Comparing methods with experiment: bulk modulus

cementite (Fe3C)
- calculated, PBEsol, Reuss's bound at 300 K, on the crystal relaxed again in that: 227 GPa
- calculated, rVV10: 204 GPa
- calculated, revPBE+D3: 226 GPa
- calculated, optB86b-vdW: 219 GPa
- measured: 175 GPa (300 K, powder X-ray diffraction)

EuCoGe3 (I4mm)
- calculated, r²SCAN: 95 GPa
- measured: 75.6 GPa (BaNiSn3-type tetragonal, 300 K, synchrotron powder XRD)

WP2 (Cmc21)
- calculated, r²SCAN: 198 GPa
- measured: 234 GPa (equation-of-state fit to compression data)

FeVO4-IV
- calculated, SevenNet-l3i5 (machine-learned potential): 167.6 GPa
- measured: 174 GPa (high-pressure powder XRD)